Computed values

compound	space group	system	functional	result	experiment
LiB₆C	Amm2, #38	-	PBE	calculated band gap 1.40 eV	-
ThNb2Si2C	P4/mmm	-	r2SCAN+rVV10	volume 17.2 Å³ per atom	-
calcite CaCO₃	R3̄c, #167	-0.8% (0001) biaxial strain	PET-OMAD-S (machine-learned potential)	energy relative to the unstrained cell 0.709 meV/atom; mean in-plane stress, positive in tension -1.192 GPa	-
LiGaSiTe₄	I4̄, #82	-	r2SCAN+rVV10	density 4.85 g/cm³; cohesive energy 3.18 eV/atom	-
LaPb₃	Pm3̄m, #221	at p = 2 GPa	PBE	volume 29.5 Å³ per atom	LaPb3 (Pm-3m) at ambient pressure: volume 29.52 Å³/atom (diffraction)
LiLa₃Bi₅	P6₃/mcm, #193	-	PBEsol	volume 29.0 Å³ per atom	-
Gd₃Mg₄Ag₂	P6̄, #174	-	PBE	largest atomic moment 7.10 μB; magnetisation 1.17 T; size of the spin polarisation at Fermi level 14 %; lead of parallel spins over the best other order 5 meV per magnetic atom	-
B1 KI	-	-	PBEsol	bulk modulus 12 GPa	bulk modulus 11.76 GPa (298 K, compressibility)
Cs2FeO(AsO4)	C2221	-	r2SCAN+U	formation energy -1.80 eV per atom	-
CuScW₂O₈	P1, #1	-	r2SCAN	density 7.06 g/cm³; cohesive energy 6.27 eV/atom	-
SrCuTeF	P4/nmm, #129	-	HSE06	calculated band gap 2.52 eV	-
Cs₂CeInI₆	Fm3̄m, #225	-	r2SCAN+U	formation energy -1.50 eV per atom	-
Sr₂CeO₄	Pbam, #55	-	r2SCAN	density 5.51 g/cm³; energy above competing phases -36 meV/atom; cohesive energy 6.04 eV/atom	-
TiH	F4̄3m, #216	-	r2SCAN	volume 10.1 Å³ per atom	-
KIO₃	Cm, #8	-	r2SCAN	density 3.99 g/cm³; cohesive energy 3.12 eV/atom	KIO3 (monoclinic): density 3.89 g/cm³ (298 K)
Na2MnCl6	R-3	-	r2SCAN	formation energy -1.56 eV per atom	-